Calculated properties

Hf5VFe4 (P4/mmm, #123) by r2SCAN -> magnetic moment 0.01 μB per atom
ScHf7Au8In8 (F-43m, #216) by r2SCAN -> magnetic moment 0.00 μB per atom
Sr2La2NiW2O12 (R-3m, #166), at 20 GPa by PBEsol -> magnetic moment 0.11 μB per atom [experiment: Sr2La2NiW2O12 (R-3) at ambient pressure: saturation moment per atom 0.1016 μB (powder, 2 K, SQUID saturation magnetization)]
Ti6SiBi2 (P-62m) by r2SCAN -> magnetic moment 0.00 μB per atom
FeSn2 (Fddd, #70), spins alternating (010) planes by HSE06 -> magnetic moment 0.00 μB per atom
Sc2TiZn3 (P4/mmm) by r2SCAN -> magnetic moment 0.00 μB per atom
CoRhAl2 (P4/mmm) by r2SCAN -> magnetic moment 0.00 μB per atom
SrP (P-62m) by r2SCAN -> magnetic moment 0.00 μB per atom
Ni2RhPt (P4/mmm) by r2SCAN -> magnetic moment 0.78 μB per atom
Y3MgZn2 (P4/mmm, #123) by r2SCAN -> magnetic moment 0.04 μB per atom
CrVMo2O6 (R3, #146) by r²SCAN+U -> magnetic moment 0.00 μB per atom
ScTi3C3N (R3m) by r2SCAN -> magnetic moment 0.00 μB per atom
YbMnO3 (Pnma, #62) by r²SCAN+U (remark: the magnetic order is undecided) -> magnetic moment 0.60 μB per atom
Mn3Sn (Pm-3n), on the lattice of V3Sn by r²SCAN+rVV10 -> magnetic moment 2.68 μB per atom
Ce2AgAuGe2 (P3m1) by r2SCAN -> magnetic moment 0.34 μB per atom
Sr2CoN2 (C2/m, #12) by r2SCAN -> magnetic moment 0.00 μB per atom
Lu3InS6 (Cmc21) by r²SCAN+rVV10 -> magnetic moment 0.00 μB per atom
K3Ba2NpO6 (C2/m) by r2SCAN -> magnetic moment 0.17 μB per atom
Zr2Cr3Ru (Cmcm, #63) by r2SCAN -> magnetic moment 0.39 μB per atom
CaCo2P2 (I4/mmm, #139) by BEEF-vdW -> magnetic moment 0.25 μB per atom
Ba4Pt11In (R-3m) by r2SCAN -> magnetic moment 0.00 μB per atom
Mg4Ni (I4/m, #87) by r2SCAN -> magnetic moment 0.00 μB per atom
Ag2InGaPo4 (I-4, #82) by HSE06+D3 -> magnetic moment 0.00 μB per atom
SrCu3Rh4O12 (Im-3) by r2SCAN -> magnetic moment 0.05 μB per atom